DFT results

Within r2SCAN meta-GGA, LiMgGa (space group No. 62) is found to have a total solar absorptance of a smooth, flat surface of 34 %, a plasmonic figure of merit −ε′/ε″ at 350 nm of 1.40, a R(350 nm) of 74 %, a luminous transmittance in daylight (10 nm film) of 11 %, a reflectance contrast between polarisations at 350 nm of 9 points and an ω_p,mid/ω_p,max (principal values) of 0.90. Within DFT (PBE), PrRh2Si2 (space group No. 139) is found to have a volumetric mass density of 7.71 g/cc, a decomposition energy (negative if stable) of -77 meV per atom and a DOS at the Fermi level of 0.55 per eV per atom. Within GW (G0W0@PBE), antifluorite Li2S is found to have a computed energy band gap of 4.97 eV. Within HSE06@PBE, the (110) face of galena (PbS) (16.7 Å film) is found to have a computed energy band gap of 1.36 eV. In the lab, bulk PbS (Fm-3m) shows a band gap of 0.41 eV (powder, diffuse reflectance). Within r2SCAN meta-GGA, NbRh2B2 (space group No. 9) is found to have an RMS Fermi velocity v_F,rms of 2.26 10⁵ m/s. Within DFT (PBE), Y2ScIn3 (space group No. 123) is found to have a mean atomic volume of 25.3 Å^3/atom. zinc-blende InP (space group No. 216) (-2.25% uniaxial strain along [001]) was studied in DFT (PBE), where its electron effective mass equals 0.05 m_e. In the lab, unstrained InP (F-43m) shows an electron mass of 0.077 m_e (at Γ). Within r2SCAN meta-GGA, rock-salt ScAs (space group Fm-3m) is found to have a compression modulus of 92 GPa. ordered Li2Se0.25S0.75 (space group No. 221) was studied in DFT (PBEsol), where its formation enthalpy equals -1.33 eV/atom. RuIr (space group R-3m) was studied in DFT (PBE), where its mean atomic volume equals 14.1 Å^3/atom. Within HSE06 hybrid DFT, Sr4PS2Cl (space group Cmmm) is found to have a computed E_g^dir of 2.20 eV. Within r2SCANh, MgTi(BO3)2 (space group R-3) is found to have a computed E_g^dir of 4.35 eV and a volumetric mass density of 3.49 g/cc. NiScF6 (space group R-3) (element: Li) was studied in r2SCAN+U, where its V_avg for Li intercalation equals 5.91 V and its specific capacity Q at full Li insertion equals 119 mAh/g. Within DFT (PBE), MnBO4 (space group No. 82) is found to have a formation enthalpy of -1.72 eV/atom. Within AM05, a 2D sheet of BN (space group No. 187) (4 layers) (remark: doubtful) is found to have a VBM depth below vacuum of 5.95 eV. Within r2SCAN meta-GGA, Li4AgSbS4 (space group No. 11) is found to have a net magnetic moment μ of 0.00 μB per atom. Within r2SCAN meta-GGA, arsenopyrite-type FeAsTe is found to have a formation enthalpy of -0.12 eV/atom. Within HSE06 hybrid DFT, β-CdC2O4 is found to have a mean atomic volume of 12.3 Å^3/atom. Experiment gives it a volume of 11.66 Å³/atom (293 K, diffraction). HgTe (space group No. 216) was studied in r2SCAN meta-GGA, where its mean atomic volume equals 35.5 Å^3/atom. In the lab, it shows a volume of 33.85 Å³/atom (diffraction). Within r2SCAN+U, NaFe5O8 (space group No. 166) is found to have a computed E_g^dir of 2.12 eV. GdMgOsB6 (space group P2/m) was studied in r2SCAN meta-GGA, where its formation enthalpy equals -0.40 eV/atom. A 2D sheet of BiSbSTe2 (space group No. 12) (1 layer) was studied in PBE+D3, where its cleaving energy equals 0.31 J m-2. K2P2S6 (space group Immm) was studied in optB86b-vdW, where its formation enthalpy equals -0.71 eV/atom. BaCaTi2O6 (space group No. 123) was studied in DFT (PBE), where its mean atomic volume equals 12.4 Å^3/atom. Tl2SiF6 (space group No. 225) (on the lattice of K2SiF6) was studied in DFT (PBE), where its hole effective mass (harmonic mean over directions) equals 1.064 m_e. SrAu4Zn2 (space group No. 139) was studied in r2SCAN+rVV10, where its width of the hyperbolic energy window equals 0.00 eV, its CIELAB chroma equals 1, its lightness in CIE L*a*b* colour space equals 86, its a* equals -1, its b* equals 1 and its minimum plasma energy over polarizations equals 5.39 eV. Within DFT (PBE), a 2D sheet of ordered MoSe1.5Te0.5 (space group No. 26) (1 layer) (remark: doubtful: it includes the strain energy of another functional's geometry) is found to have a cleaving energy of -0.10 J m-2. Within HSE06 hybrid DFT, Ag2HgBr4 (space group No. 227) is found to have a computed energy band gap of 1.62 eV. CsRbY2Cd2N4 (space group P222) was studied in DFT (PBEsol), where its volumetric mass density equals 4.571 g/cc, its mean NN distance equals 2.485 angstrom, its unit-cell edge length a equals 5.905 angstrom, its lattice parameter b equals 6.142 angstrom, its unit-cell edge length c equals 6.783 angstrom and its mean Rb–neighbor distance (6 nearest neighbors) equals 3.339 angstrom. Within r2SCAN+U, Sr2CoO4 (space group No. 139) is found to have a volumetric mass density of 5.38 g/cc, a decomposition energy (negative if stable) of 11 meV per atom and a DOS at the Fermi level of 0.09 per eV per atom. ordered Ge0.2Si0.8(100) (space group No. 12) (5.6 Å film, hydrogen-capped) was studied in DFT-LDA, where its computed energy band gap equals 1.81 eV. When Ge0.2Si0.8 (alloy, amorphous) is measured, the optical gap is 1.62 eV (film, hydrogenated (a-Si1-xGex:H), glow discharge). TaPtIn (space group No. 216) was studied in r2SCAN meta-GGA, where its net magnetic moment μ equals 0.00 μB per atom.